Simulation summary

Cr₂S₂Cl [Pnma] by DFT-r2SCAN => theoretical density 3.46 g/cm³, ΔE vs. competing phases 102 meV per atom, crystal binding energy relative to isolated atoms 3.87 eV atom⁻¹
SnSrP₂Se₆ [Pc] by DFT-HSE06 => computed Eg (direct) 2.43 eV
RuSb₂Te [Immm] by DFT-r2SCAN => mean atomic volume 25.5 Å³/atom
NdNaO₂ [I4₁/amd] by DFT-HSE06 (remark: 4f levels left out) => computed Eg (direct) 4.96 eV
As₈O₁₁ [P1̄] by G0W0 from r²SCAN => computed G0W0 band gap to which the spectrum is shifted 4.52 eV, computed Eg^G₀W₀ 4.52 eV
Zn₂RuZr₆ [P6̄2m] by DFT-r2SCAN => magnetic moment 0.00 Bohr magnetons per atom
In₂Mg₂BaN₄ [P3̄m1] by DFT-r2SCAN => bulk modulus B0 112 GPa
Mo₅SiB₂ [I4/mcm] by DFT-r2SCAN => flat-surface absorptance averaged over the solar spectrum 33 %, Q_LSP (−ε′/ε″) at 633 nm 0.54, power reflection coefficient at 633 nm 63 %, visible light transmittance of a film 10 nm thick 28 %, 633 nm reflectivity contrast between light polarizations 0 points, Ep,mid/Ep,max of the three principal plasma energies 0.91
AuSbTe₂ [P3m1] by DFT-HSE06 => enthalpy of formation -0.05 eV atom⁻¹
ZnSr₂N₂ [I4/mmm], at 10 GPa by PBE+D4 => mean atomic volume 17.1 Å³/atom; vs lab value: ZnSr2N2 (I4/mmm) at ambient pressure: volume 19.24 Å³/atom (diffraction)
Na5Br2Cl3 [R-3m] by DD-RSH-CAM with spin-orbit coupling => computed electronic band gap 7.45 eV
MgIn3 [P4/mmm] by DFT-PBE => theoretical density 5.97 g/cm³, ΔE vs. competing phases 10 meV per atom, crystal binding energy relative to isolated atoms 2.15 eV atom⁻¹, total density of states (TDOS) at EF 0.48 per eV per atom
CoCl2 [P-3m1], sheet, 1 layer by revPBE => maximum local spin moment 2.466 Bohr magnetons
TaLaF₈ [P422] by DFT-r2SCAN => mean atomic volume 12.5 Å³/atom
Ga8Se5S3, sheet by DFT-PBE => conduction-band effective mass 0.19 m_e
MnFeI2F2 [I4122] by r²SCAN+U => mean atomic volume 22.8 Å³/atom
O3-type CrNaS₂ by DFT-r2SCAN => theoretical density 3.23 g/cm³, ΔE vs. competing phases -106 meV per atom, crystal binding energy relative to isolated atoms 3.89 eV atom⁻¹; vs lab value: density 3.3 g/cm³ (caswellsilverite, calculated from cell, X-ray)
SrNaBO₃ [Pnma] by DFT-HSE06 => electronic dielectric constant 2.71, lowest optical phonon frequency ω_opt(Γ) 65 1/cm, maximum phonon frequency ω_max at Γ (with NAC) 1383 1/cm
ZnMnSb [P2₁/m] by DFT-r2SCAN => enthalpy of formation -0.13 eV atom⁻¹
Pr₃O₃I₂Cl [C2/m] by DFT-PBE => theoretical density 4.87 g/cm³, ΔE vs. competing phases 10 meV per atom
GeAs₄Te₇ [P3̄m1] by evGW0 from PBE => Eg^dir (evGW₀) 0.47 eV
CuAlSiSe4 [I-4], (001) surface by r²SCAN+rVV10 => surface ionization energy (IE) calculated with a semilocal XC functional 5.00 eV, surface electron affinity χ from a semilocal functional 3.33 eV
CoPb₂BaO₅ [I4/mcm] by DFT-r2SCAN => magnetic moment 0.00 Bohr magnetons per atom
TaAs2 [C2/m], (20-1) surface by r²SCAN+rVV10 => specific surface energy 1.42 J m⁻²